Q: What does HSE give for the (001) surface of AgAl3As2Te2 in P-4m2 (ending in half a plane of Ag over Te, from the bulk band edges)?
A: The surface ionization potential (IP) is 4.68 eV.

Task: estimate the r2SCAN+rVV10 shifted to the HSE06 gap result for orthorhombic K₂NaS₄V in Pmn2₁, #31.
Answer: a-axis refractive index at 589 nm 2.37, real part of the refractive index for E ∥ b at 589 nm 2.35 and c-axis refractive index at 589 nm 2.37

Task: estimate the r²SCAN result for hexagonal S₆Sb₂Ta₃ in P6₃/mcm, #193.
Answer: magnitude of C_Q(Sb) 407 MHz and Sb NQR frequency ν_NQR (highest line) 122 MHz

Q: What does r2SCAN+rVV10 give for Na2PuSbSe4 in P2/m?
A: The conduction-band effective mass is 8.80 m_0.

Q: What does r²SCAN give for orthorhombic CoCuS₂Y₄ in Amm2, #38?
A: The length of lattice vector a is 3.957 angstrom, the lattice parameter b is 3.850 angstrom, the c lattice constant is 22.13 angstrom, the crystal density is 5.341 g/cm3, the mean nearest-neighbour distance is 2.687 angstrom and the smallest first-neighbour distance of copper is 2.476 angstrom.

Task: estimate the r2SCAN+U result for monoclinic F₄InV in C2/c, #15.
Answer: one-dimensional rms displacement of In atoms at 298 K 0.166 angstrom, one-dimensional rms displacement of V atoms at 298 K 0.085 angstrom and one-dimensional rms displacement of F atoms at 298 K 0.126 angstrom

Q: What does r²SCAN give for monoclinic F₇Li₄Zn in Cm, #8?
A: The cell volume per atom is 9.9 Å3/atom.

Task: estimate the r²SCAN result for orthorhombic Ag₅As in Amm2, #38.
Answer: stiffness coefficient c11 144 GPa, stiffness coefficient c12 73.2 GPa, stiffness coefficient c13 78.1 GPa, stiffness coefficient c22 132 GPa, stiffness coefficient c23 87.8 GPa and stiffness coefficient c33 123 GPa

Q: What does HSE give for BaNiAs in P-6m2?
A: The E_f is -0.80 eV per atom.

Task: estimate the r²SCAN result for tetragonal BaCoSn₃ in I4mm, #107 ([110]–[001] shear strain: +3.6%).
Answer: density of states within about 0.2 eV of the Fermi energy 0.492 states/eV per atom, strain-induced change in total energy 3.156 meV per atom and tangential stress 1.109 GPa

Task: estimate the r²SCAN result for InSbS4 in Imma.
Answer: shear elastic modulus 25.2 GPa, Young's modulus 62.8 GPa, Poisson coefficient 0.25, crystal density 4.20 g/cm3, bulk modulus of elasticity 40.8 GPa and universal anisotropy factor A_U 0.71

Q: What does r²SCAN give for Ru2AuGa3 in P4/mmm?
A: The reflectivity at 450 nm is 46 %, the reflectivity at 550 nm is 47 %, the reflectivity at 633 nm is 49 % and the reflectivity at 650 nm is 49 %.

Task: estimate the r²SCAN result for orthorhombic RhSm₃ in Pnma, #62.
Answer: ρλ product along the least favorable axis 37.8 ×10⁻¹⁶ Ω m² and spin polarization P of the electric current 0.0 %

Task: estimate the r²SCAN result for LaAg4Al in Cmmm.
Answer: magnitude of C_Q(Al) 1.69 MHz and Al NQR frequency ν_NQR (highest line) 0.476 MHz

Q: What does r²SCAN give for rhombohedral AgCu₂GaSc₄ in R3̄m, #166?
A: The plasma energy is 4.45 eV, the square root of the mean-square Fermi velocity is 4.53 ×10⁵ m/s, the resistivity–mean free path product (ρλ) is 11.7 ×10⁻¹⁶ Ω m², the lowest plasma frequency ω_p is 4.23 eV, the plasma frequency along the direction where it is highest is 4.56 eV and the resistivity–mean free path product along the best axis is 11.2 ×10⁻¹⁶ Ω m².

Task: estimate the r2SCAN+rVV10 result for neutral v_{Cd} in rhombohedral CdGaSSb in R3m, #160.
Answer: vacancy-induced Δμ_tot 0.00 μ_B

Q: What does r2SCAN+rVV10 give for trigonal S₆UZr₂ in P3̄1m, #162?
A: The in-plane (ab) hole effective mass is 0.65 m_0 and the c-axis hole effective mass is 38 m_0.

Task: estimate the HSE06+SOC result for p-type conduction in tetragonal AgIn₅Se₈ in P4̄2m, #111.
Answer: thermoelectric power at 900 K and a carrier density of 1e+18 cm⁻³ 732 uV/K, thermoelectric power at 900 K and a carrier density of 1e+19 cm⁻³ 561 uV/K, thermoelectric power at 900 K and a carrier density of 1e+20 cm⁻³ 362 uV/K and thermoelectric power at 900 K and a carrier density of 1e+21 cm⁻³ 157 uV/K

Q: What does r2SCAN+rVV10 give for triclinic C₂₂H₂₈I₄N₄O₂PtS₂ in P1̄, #2?
A: The hull distance is 187 meV per atom, the cohesive energy per atom is 4.58 eV per atom, the crystal density is 2.57 g/cm3 and the ΔE_f with SOC is -0.164 eV per atom.

Q: What does r²SCAN give for hexagonal Ga₂MnTa₆ in P6̄2m, #189?
A: The color coordinate L* is 79, the colour parameter a* is 0.00, the b* is 4 and the C* (CIELAB color) is 4.

Task: estimate the LDA result for Sc2InN3 in Immm.
Answer: E_f -1.54 eV per atom

Task: estimate the r2SCAN+SOC result for orthorhombic Ir₂ScTi in Cmmm, #65.
Answer: density of states within about 0.2 eV of the Fermi energy 0.554 states/eV per atom and Fermi-surface average of v_F 4.525 10⁵ m/s

Q: What does r²SCAN give for tetragonal AlHf₆Ru₄Y in P4/mmm, #123?
A: The bulk modulus B_0 is 132 GPa.

Q: What does r²SCAN give for tetragonal Au₂Y in I4/mmm, #139?
A: The E_f is -0.92 eV per atom.
As measured, it has a formation enthalpy of -253.8 kJ/mol (high-temperature direct synthesis calorimetry).